RbZnAlP2 in P63mc, #186, temperature: 300 by Boltzmann equation in PET-MAD, on a structure that the potential relaxed and DFT didn't -> mean lattice thermal conductivity at 300 K by the Boltzmann equation in a learned potential 5.38 W/(m K), lattice thermal conductivity in its best direction at 300 K by the Boltzmann equation in a learned potential 7.08 W/(m K), lattice thermal conductivity in its worst direction at 300 K by the Boltzmann equation in a learned potential 1.99 W/(m K), ratio of the best direction's lattice thermal conductivity to the worst's at 300 K by the Boltzmann equation in a learned potential 3.56, mean lattice thermal conductivity with one isotope of each element at 300 K by the Boltzmann equation in a learned potential 5.47 W/(m K), mean width of the phonons, as a share of their frequency, at 300 K by the Boltzmann equation in a learned potential 1.7 %
BaFe2P2 in I4/mmm, #139 by PET-OMAD-S (machine-learned potential) -> volume 17 Å³/atom [experiment: volume = 18.35 Å³/atom (diffraction)]
CsFe2F6 in Imma by r²SCAN+U -> volume 16 Å³/atom [experiment: CsFe2F6 (Pnma): volume = 15.69 Å³/atom (298 K, diffraction)]
cubic boron arsenide, -2.4% biaxial strain in the (111) plane by WC -> hole mass (harmonic mean over directions) 0.239 m_e
Ca2PdIn in Fm-3m by PBE -> magnetic moment 0.0 μB/atom
fluorite-type PtAl2 in Fm-3m, +1.5% biaxial strain in the (110) plane by PBEsol -> volume 17 Å³/atom [experiment: unstrained PtAl2 (Fm-3m): volume = 17.20 Å³/atom (diffraction)]
Ba5Tl2In3Pb in P-6m2, #187 by PBEsol -> logarithmic mean energy of the phonons that couple 6.8 meV, London penetration depth without defects 122 nm, coherence length without defects 742 nm, product of λ and the phonons' mean square energy 33 meV²
Sc4Hf3Os5 in P4/mmm, #123 by r²SCAN -> magnetic moment 0.0 μB/atom
Li2CuPb in F-43m by LDA -> lowest optical phonon at the zone centre (negative if imaginary) 141.6 cm⁻¹
NaMnBi in P4/nmm, #129, +1.5% biaxial strain in the (110) plane, other dimensions held by LDA -> hole mass (harmonic mean over directions) 0.231 m_e, largest spin moment on one atom 3.748 μB [experiment: unstrained NaMnBi (P4/nmm): ordered moment = 4.5 μB (for Mn, give or take 0.1, at 16 K, by neutron diffraction)]
CaSnS3 in R-3, #148 by PBEsol -> density 3.60 g/cm³
aluminum antimonide by GW (G₀W₀@PBE) -> computed band gap 1.6 eV [experiment: band gap = 1.6 eV (zincblende, 0 K)]
LiPd4InGe in P4/mmm, #123, pair: In Li by PET-MAD, in a cluster expansion on structures that the potential relaxed and DFT didn't -> disordering temperature by a learned potential's cluster expansion 3746 K, share of antisites at 1000 K by a learned potential's cluster expansion 0.0 %, ordering energy by a learned potential's cluster expansion 65 meV per atom
cubic perovskite cesium cadmium chloride, at 1 GPa by PBEsol -> lowest optical phonon at the zone centre (negative if imaginary) 46.41 cm⁻¹
MgO2 in Pa-3 by r²SCAN -> formation energy -1.9 eV/atom [experiment: formation enthalpy = -622 kJ/mol (298 K)]
PTeO4F in Ima2, #46 by r²SCAN+rVV10 -> density 4.07 g/cm³, energy above competing phases 47 meV/atom, cohesive energy 4.54 eV/atom
Tl2Ga2SeTe3 in Cmcm, #63 by PBE -> formation energy -0.4 eV/atom
HfGeAs2Te6 in Cm by r²SCAN+rVV10 -> density 6.43 g/cm³, energy above competing phases 35 meV/atom, cohesive energy 3.48 eV/atom
Cs2LiAl3F12 in R-3m, #166 by r²SCAN -> density 3.94 g/cm³, energy above competing phases -26 meV/atom, cohesive energy 5.03 eV/atom
RuGa2 in I4/mmm, #139 by PBEsol -> phonon-limited resistivity at 300 K along the best direction 22.49 μΩ cm, ratio of the highest to the lowest resistivity by direction 1.39, phonon-limited resistivity at 77 K by Ziman's formula 3.69 μΩ cm, rise of the phonon-limited resistivity with temperature at 300 K 0.37 % per K, Drude lifetime of the electrons at 300 K 39.2 fs, plasma energy in PBEsol 2.12 eV
cuprous aluminum tetrachloride in Pmn21, #31 by r²SCAN+rVV10 -> magnetic moment 0.0 μB/atom
Bi8GaB23S48 in P1, #1 by r²SCAN+rVV10 -> volume 22 Å³/atom
schiavinatoite (NbBO4) by DD-r²SCANH with spin-orbit coupling -> excess of the least direct gap over the band gap by DD-r2SCANH 0.03 eV
ZrW3N4 in Pm-3m by PBEsol -> volume 10 Å³/atom
La2ZnO2S2 in P42/nmc, #137 by r²SCAN -> density 5.40 g/cm³, energy above competing phases 52 meV/atom, cohesive energy 5.69 eV/atom
SrGe3 in Pm-3m by PBEsol -> formation energy -0.2 eV/atom
Rb3BiO4 in Pmn21 by r²SCAN+rVV10 -> computed least direct gap 2.31 eV
beta-silver cadmium iodide in I-4, #82 by r²SCAN+rVV10 -> formation energy -0.4 eV/atom
W3Fe2SiC3 in Amm2, #38 by r²SCAN -> density 12.47 g/cm³, energy above competing phases 154 meV/atom, cohesive energy 6.79 eV/atom, states at Fermi level 0.29 per eV per atom
AlB2N2P in I-4m2, #119 by PBE -> formation energy -0.6 eV/atom
MoPTe in R-3m, #166, no spin by r²SCAN+D4 -> volume 21 Å³/atom
Co2P in Fm-3m by r²SCAN -> bulk modulus 244 GPa